First-principles data

According to r2SCAN, for the best-conducting or the mean polarisation, HfTe₃ (C2/m) has an energy of the lowest plasmon for the best-conducting or the mean polarisation of 17.74 eV.

At the r2SCAN level, Pd6PbSe2 (I4mm) shows a density of 10.18 g/cm³, an energy above competing phases of 49 meV/atom, a cohesive energy of 3.88 eV/atom and a states at Fermi level of 0.38 per eV per atom.

At the PBE level, calcite-type VBO3 (R-3c) shows a largest atomic moment of 1.59 μB, a magnetisation of 0.51 T, a size of the spin polarisation at Fermi level of 100 % and a lead of parallel spins over the best other order of 40 meV per magnetic atom. When VBO3 (R-3c) is measured, the saturation moment per atom is 0.362 μB (single crystal, static magnetisation).

At the r2SCAN+U level, GeVO4 (Cc) shows a volume of 9 Å³/atom.

At the Stillinger-Weber (force field) level, Zn₄Se₃S (P4̄3m) shows a volume of 22 Å³/atom.

According to PBE, the point defect Fe_Zn (site 2 of 5) in Zn₅CdO₆ (P3m1) (site fraction 1/15) (remark: doubtful: the moment doesn't fit the electron count, so bands are partly filled on this k-mesh) has a net spin moment of the cell of 4.407 μB and a largest spin moment on one atom of 3.673 μB.

According to HSE03, GaInPAs (P3m1) has a calculated band gap of 1.0 eV.

According to PBE, a (112̄0) slab of greenockite (CdS) (thickness t = 4.2 Å) has a surface electron affinity of 3.8 eV. Measurements on CdS (P63mc) find a surface electron affinity of 4.5 eV (n-type).

According to PBE, Ni₄DyB (P6/mmm) has a bulk modulus of 160 GPa.

According to LDA, Pt (Fm-3m) has a density of states within about 0.2 eV of the Fermi level of 1.765 states/eV per atom, a mean Fermi velocity of 4.387 10⁵ m/s, a Drude plasma energy (mean over directions) of 8.906 eV and a resistivity times mean free path, ρλ (mean over directions) of 3.440 10⁻¹⁶ Ω m². In the lab, it shows a plasma energy of 5.15 eV (fcc, optical).

According to r2SCAN, SnIrSc (P6̄2m) has a magnetic moment of 0.0 μB/atom.

According to r2SCAN+rVV10, PdHfS4 (P-3m1) (temperature: 300) has a lattice thermal conductivity in r2SCAN with dispersion forces at 300 K in the best direction of 51.2 W/(m K), a mean lattice thermal conductivity with one isotope of each element at 300 K by the Boltzmann equation in r2SCAN of 37.36 W/(m K), a share of the heat-carrying phonons' scattering that is by four-phonon collisions at 300 K by the Boltzmann equation in r2SCAN of 6 % and a free path beyond which half of the heat is carried at 300 K by the Boltzmann equation in r2SCAN of 109.5 nm.